First-principles data

| crystal | space group | system | theory | remark | result | measured |
|---|---|---|---|---|---|---|
| B$_4$FeGd | Cmmm | - | DFT (r2SCAN) | - | volume per atom 9.8 Å³ per atom | - |
| BaHgS$_2$ | Pmc2$_1$ | - | r²SCAN, of the electrons alone, at long wavelengths | - | birefringence δ 0.038; refractive index 2.475 | - |
| GaInP$_3$Sb | P3m1 | - | PET-OMAD-S (machine-learned potential) | - | formation energy from the elements 0.05 eV per atom | - |
| W5Si3-type Cr$_5$Si$_3$ | - | - | DFT-PBE | - | modulus of rigidity 135 GPa; Young's modulus 338 GPa | - |
| wurtzite GaN | P63mc | -0.8% biaxial strain in the (11-20) plane | GFN1-xTB (tight binding) | - | strain energy 1.053 meV atom⁻¹; mean in-plane normal stress in the tension-positive convention -1.640 GPa | - |
| BrClCsF | P4mm | - | DFT (r2SCAN) | - | density 3.44 g/cm^3; decomposition energy (negative if stable) 13 meV atom⁻¹; cohesive energy per atom 2.61 eV per atom | - |
| AuCs$_6$SbTe | P$\bar{6}$ | - | r²SCAN+rVV10 | - | formation energy from the elements -0.67 eV per atom | - |
| Zn(OH)F | Pmn21 | - | DFT (r2SCAN) | - | volume per atom 9.0 Å³ per atom | Zn(OH)F (Pnma): volume = 9.38 Å³/atom (diffraction) |
| PdPtSi | F$\bar{4}$3m | neutral interstitial Si, 24-site supercell | DFT-PBE | - | largest atomic shift in the host crystal 0.074 Å | - |
| O$_{19}$P$_8$ | Pm | gap: G0W0 | the Bethe-Salpeter equation (on r²SCAN's bands, from G0W0's gap) | - | computed E$_{opt}$ (lowest bright exciton, QP gap from G0W0) 7.48 eV | - |
| CuNb$_3$Os$_2$Sn$_3$ | Cc | (1 0 0) slab | DFT (r2SCAN) | may be polar | surface formation energy 1.90 J/m² | - |
| MgI2 | - | sheet, two layers, parallel, I over Mg | PET-MAD-S 1.6+D3(BJ) (machine-learned potential) | - | interlayer binding energy of the bilayer 0.192 J/m² | - |
| AsCaPZn$_2$ | Pnma | - | DFT (r2SCAN) | - | largest principal effective mass of holes 2.95 mₑ; energy separation to the next band at the valence band maximum 0.16 eV; smallest splitting between the lowest and next conduction bands near the conduction band minimum 0.00 eV; minimum VB1–VB2 splitting over states near the VBM 0.06 eV; heavier-carrier mean m* 0.40 mₑ | - |
| GeMgMn | P4/nmm | - | DFT (r2SCAN) | - | density 4.79 g/cm^3; decomposition energy (negative if stable) -36 meV atom⁻¹; cohesive energy per atom 3.24 eV per atom; Fermi-level density of states 0.29 per eV per atom | - |
| inverse spinel Fe$_2$NiO$_4$ | Imma | double counting: following, kelvin: 600 | PBEsol+DMFT at 600 K | - | proportion of states on the magnetic ions at the poorer edge of the DMFT band gap, defined as 0 if the gap is absent or set by a broad band 39 % | - |
| DyCo3B2 | P6/mmm | - | DFT (r2SCAN) | 4f moments left out | magnetization M 0.05 μ_B/atom | saturation moment per atom = 1.267 μB (5 K, SQUID magnetometry) |